Computed values

Task: estimate the PET-OMat-S (machine-learned potential) result for TlCoCl3 (P63/mmc) (-0.8% biaxial strain in the (10-10) plane).
Answer: volume 25 Å3/atom

Task: estimate the r2SCAN meta-GGA result for La3MoC3 (Cmcm, orthorhombic) (remark: metallic, and in good metals electrons carry most of the heat).
Answer: B/G 2.14, vl 4.79 km/s, transverse acoustic velocity 2.57 km/s, vm 2.87 km/s, Debye temperature (ΘD) 314 K and minimum lattice thermal conductivity κ_min 0.75 W m-1 K-1

Q: What does r²SCAN and r²SCAN+rVV10 give for C4H3Cl4O4Rb (P-1, triclinic)?
A: The ε∞ is 2.56, the ε_ionic is 1.16, the index of refraction is 1.60, the birefringence Δn is 0.121, the normal-incidence reflectance below the band gap is 0.053 and the electronic polarisability is 19.8 Å³ per formula unit.

Task: estimate the r2SCAN meta-GGA result for SrYS2 (R-3m, rhombohedral).
Answer: interband imaginary permittivity ε″ at 0.5 eV 1.2, interband imaginary permittivity ε″ at 0.75 eV 1.8, interband imaginary permittivity ε″ at 1 eV 7.5, interband imaginary permittivity ε″ at 1.25 eV 3.2, interband imaginary permittivity ε″ at 1.5 eV 1.7 and interband imaginary permittivity ε″ at 2 eV 0.87

Task: estimate the r²SCAN+U+rVV10 result for TlFe2Cl6 (C2, monoclinic).
Answer: energy above the convex hull 98 meV per atom, density 3.28 g/cm3 and formation energy E_f calculated with spin–orbit coupling (SOC) -1.032 eV per atom

Task: estimate the r2SCAN meta-GGA result for Ag2PtF8 (C2/m).
Answer: ⟨V_Bader⟩(Ag) 15.6 Å³, ⟨V_Bader⟩(Pt) 12.0 Å³ and ⟨V_Bader⟩(F) 13.5 Å³

Q: What does r²SCAN + spin-orbit coupling give for ordered Sb2Te1.5Se1.5 (Cm, monoclinic) (remark: The undoped crystal's own electrons and holes change the coefficient by 10 μV/K or more up to 10¹⁸ per cm³ at 300 K, up to 10¹⁹ at 600 K and up to 10²⁰ at 900 K, and the second set's often at heavier doping and lower temperature too. Those values hang on the gap, and on giving electrons and holes the same relaxation time. r2SCAN usually makes a gap too narrow. HSE06 gives these bands a gap of 0.06 eV)?
A: The intrinsic S(300 K) along the σ_max axis is -14 μV K⁻¹, the intrinsic S(600 K) along the σ_max axis is 8 μV K⁻¹, the intrinsic S(900 K) along the σ_max axis is 9 μV K⁻¹, the 300 K undoped thermopower along the axis of second-highest σ is -28 μV K⁻¹, the 600 K undoped thermopower along the axis of second-highest σ is -3 μV K⁻¹ and the 900 K undoped thermopower along the axis of second-highest σ is 3 μV K⁻¹.

Task: estimate the r2SCAN meta-GGA result for HfPdAgAl (F-43m, cubic).
Answer: lowest optical-branch frequency at the BZ center (negative for an imaginary mode) 99.59 cm-1

Task: estimate the r²SCAN+rVV10 result for Y6SnTe2Se3 (C2/m, monoclinic).
Answer: absorption cross section per unit volume of a small sphere in water from 400 to 700 nm 21 μm²/μm³ and absorption cross section per unit volume of a small sphere in water from 700 to 1350 nm 14 μm²/μm³

Q: What does r2SCAN meta-GGA give for Lu2FeC4 (Ibam, orthorhombic) (remark: metallic, and in good metals electrons carry most of the heat)?
A: The B/G is 2.15, the vl is 5.44 km/s, the transverse acoustic velocity is 2.91 km/s, the vm is 3.25 km/s, the Debye temperature (ΘD) is 423 K and the minimum lattice thermal conductivity κ_min is 1.2 W m-1 K-1.

Q: What does r²SCAN+U give for FeInF6 (P-31c, trigonal) (for T = 600 K)?
A: The κL is 2.4 W m-1 K-1, the lattice thermal conductivity κl in the absence of isotopic disorder is 2.4 W m-1 K-1, the lattice thermal conductivity at a crystallite size of 100 nm is 2.1 W m-1 K-1, the lattice heat diffusivity is 0.79 mm²/s, the constant-volume volumetric heat capacity ρc_v is 3.01 MJ/(m³ K) and the heat-capacity-weighted anharmonic linewidth-to-frequency ratio in percent is 7.4.

Q: What does r2SCAN meta-GGA give for ScPd2Al3 (P6/mmm, hexagonal)?
A: The absolute value of the nuclear quadrupole coupling constant of palladium is 3.39 MHz, the highest NQR transition frequency for Pd is 1.02 MHz, the Al-site Vzz is 2.22 ×10²¹ V/m², the quadrupole asymmetry parameter for aluminum is 0.88, the absolute value of the nuclear quadrupole coupling constant of aluminum is 7.86 MHz and the highest NQR transition frequency for Al is 2.12 MHz.

Task: estimate the r²SCAN+rVV10 shifted to the HSE06 gap result for Cs8Au3Br4 (C2/m, monoclinic).
Answer: refractive index at 18° from [001] at a wavelength of 589 nm 1.74, n (E ∥ b, λ = 589 nm) 1.78 and n(589 nm) at 27° from the a axis 1.90

Q: What does rVV10 give for Mn2CoS6 (C2/m, monoclinic)?
A: The formation energy is -0.6 eV per atom.

Q: What does r2SCAN meta-GGA give for Mg4Zn2GeO8 (I4/mmm, tetragonal)?
A: The mean high-frequency relative permittivity is 3.405, the directionally averaged long-wavelength refractive index is 1.845 and the birefringence (ne − no) is 0.005.

Q: What does r²SCAN+rVV10 give for Cs2Tb6N2Te7 (C2/m, monoclinic)?
A: The energy separation ΔE to the next valence band is 0.33 eV.

Q: What does r²SCAN+rVV10 give for AsS (C2/m, monoclinic)?
A: The energy above the convex hull is 65 meV per atom, the cohesive energy Ec is 3.17 eV per atom and the density is 3.65 g/cm3.
As measured, AsS (realgar, P21/c) has a density of 3.56 g/cm³.

Task: estimate the r²SCAN+rVV10 result for FeNi3(110) [Pm-3m]/nickel tungstate (120) [P2/c].
Answer: d_min (film–substrate) 1.87 angstrom and interface dipole potential step ΔV -1.16 eV

Task: estimate the r²SCAN+rVV10 result for LiAsF6·3H2O (P63mc, hexagonal).
Answer: G 12.8 GPa, Young's modulus (Y) 32.7 GPa, ν 0.27, density 2.65 g/cm3, B 22.9 GPa and universal anisotropy index (5G_V/GR + KV/KR − 6) 0.38

Q: What does r²SCAN with HSE06 band edges give for erbium at the titanium position in baddeleyite TiO2?
A: The PL band width W(300 K) for electron capture by the 0 state is 0.61 eV.

Q: What does r2SCAN meta-GGA give for La2AuAs2O (C2/m, monoclinic)?
A: The energy above the convex hull is 0.0 meV per atom, the cohesive energy Ec is 5.23 eV per atom, the density is 7.90 g/cm3 and the formation energy E_f calculated with spin–orbit coupling (SOC) is -1.923 eV per atom.

Task: estimate the r²SCAN+rVV10 with HSE06 band edges result for Fm-3m Pt(110) on Pm-3m RbHgF3(110), fit 2 (remark: this method failed a lab check: a barrier's change between two metals on one substrate).
Answer: electron barrier height 0.764 eV and hole barrier height 1.46 eV

Task: estimate the r2SCAN meta-GGA result for tetragonal V2O(PO4).
Answer: computed bandgap 0.0 eV
In the lab, V2O(PO4) (C2/c) shows a band gap of 0.48 eV (thermal activation of resistivity).

Q: What does MACE-MPA-0 (machine-learned potential) give for Pb3Nb2TiO9 (P-3m1)?
A: The volume is 14 Å3/atom.